Calculated properties

When ZnCN2 (R-3m) is calculated with r2SCAN+rVV10, the G-modulus is 31 GPa and the Young modulus is 86 GPa.

When a Cl-on-C substitution (Cl_C) (site 2 of 2) in Hf4C3N (R-3m) (1 out of 12) is calculated with r²SCAN, the electronic DOS in a window of about ±0.4 eV centered on the Fermi energy is 0.220 states/eV per atom.

We ran r²SCAN on Ba5Sn3 (I4/mcm) and found that its ρ_calc is 4.90 g/cm³, its E_compound − E_competing phases is 16 meV/atom, its E_coh per atom is 3.27 eV per atom and its DOS at EF is 0.21 per eV per atom.

When rock-salt ScSe (Fm-3m) is calculated with GGA-PBEsol, the volume per atom is 19.6 Å3/atom. Experimentally, it has a volume of 20.09 Å³/atom (diffraction).

We ran PBEsol+DMFT at 600 K with a fixed double counting, paramagnetic on K2CoP2 (Cmcm) (double counting: fixed, kelvin: 600) and found that its energy gap from paramagnetic DMFT is 0.0 eV, its mass renormalisation factor within DMFT is 4.3, its γ per formula unit (DMFT) is 46.6 mJ/(mol K²), its maximum single-axis long-lived local moment of the paramagnetic phase from DMFT is 0.8 μB and its highest DMFT-calculated instantaneous local moment along the quantization axis is 1.44 μB.

When CaPb2TeO6 (R-3) is calculated with r2SCAN+rVV10, the ρ_calc is 7.95 g/cm³, the E_compound − E_competing phases is 5 meV/atom and the E_coh per atom is 4.59 eV per atom. Measurements on CaPb2TeO6 (monoclinic) find a density of 7.888 g/cm³ (X-ray density).

When Ga3BO6 (Pnma) is calculated with r2SCAN, averaged at 300 K, the direction-averaged hole mass is 4.44 m_0.

When ordered CoGa0.5Al0.5 (Fm-3m) is calculated with r²SCAN, the volume per atom is 11.5 Å3/atom.

We ran HSE (25% exact exchange in Si, 33% in Ge) defect energies with mass action on Ge with 45% Si, doped with 10^19.5 cm⁻³ Ga and 10^20 cm⁻³ Sn, grown at 600 °C and found that its log₁₀ of the free-hole density nh in cm⁻³ is 19.50 and its supersaturation Δμ is -0.0764 eV.

We ran r²SCAN on NbAgCuAl (P4mm) and found that its formation enthalpy is -0.12 eV per atom.

When InGaN2 (Pmn21) is calculated with GFN1-xTB (tight binding), the elastic Debye temperature θD is 343.2 K.

We ran GLLB-SC on zinc-blende BeSe (F-43m) and found that its hole effective mass (harmonic mean over directions) is 0.384 m_0.